Calculated properties

HSE06 predicts that hexagonal perovskite Ba5Nb4O15 has a calculated lowest direct bandgap of 4.26 eV, a calculated fundamental gap including spin–orbit effects of 4.23 eV, a density of 6.28 g/cc and an E_hull (compound itself excluded from the hull) of -21 meV per atom. When Ba5Nb4O15 (P-3m1) is measured, the smallest direct gap is 3.9 eV (powder, diffuse reflectance) and the band gap is 3.85 eV (layered perovskite). HSE06 predicts that orthorhombic Ag2CdSiSe4 in Pmn2_1, no. 31 has a calculated lowest direct bandgap of 1.46 eV and a calculated fundamental gap including spin–orbit effects of 1.46 eV. HSE06+D3 predicts that zinc-blende ZnPo has a calculated lowest direct bandgap of 0.62 eV, a calculated fundamental gap including spin–orbit effects of 0.00 eV, a density of 7.50 g/cc and an E_hull (compound itself excluded from the hull) of -255 meV per atom. In experiments on it, the density is 7.2 g/cm³ (sphalerite). HSE06 gives triclinic KSb2Se4 in P-1, no. 2 a calculated lowest direct bandgap of 2.01 eV, a calculated fundamental gap including spin–orbit effects of 1.60 eV and a calculated smallest direct gap including spin–orbit coupling (SOC) of 1.97 eV. HSE06 predicts that triclinic C15H13FO3S in P-1, no. 2 has a calculated lowest direct bandgap of 4.50 eV and a calculated fundamental gap including spin–orbit effects of 4.45 eV. r2SCAN+rVV10 predicts that orthorhombic BaAl4Te7 in Pmn2_1, no. 31 has a calculated lowest direct bandgap of 1.86 eV and a calculated fundamental gap including spin–orbit effects of 1.68 eV. r2SCAN+U gives orthorhombic ErMnO3 (erbium manganite) in Pnma, no. 62 (remark: 4f levels left out) a calculated lowest direct bandgap of 0.56 eV. In experiments on ErMnO3 (P63cm), the optical gap is 1.35 eV (powder, absorption edge). HSE06 predicts that Ag2B4O7 in P-1 has a calculated lowest direct bandgap of 3.98 eV and a calculated fundamental gap including spin–orbit effects of 3.94 eV. r2SCAN+rVV10 predicts that monoclinic C5H7N3O2S in P2_1/c, no. 14 has a calculated lowest direct bandgap of 2.06 eV. HSE06 gives tetragonal SrCuSF in P4/nmm, no. 129 a calculated lowest direct bandgap of 2.88 eV and a calculated fundamental gap including spin–orbit effects of 2.87 eV. Experimentally, it has a band gap of 3.1 eV. HSE06 gives CaDy16HfSe8S19 in Cm (remark: 4f levels left out) a calculated lowest direct bandgap of 1.15 eV. HSE06 gives hexagonal LuInO3 in P6_3cm, no. 185 a calculated lowest direct bandgap of 3.55 eV.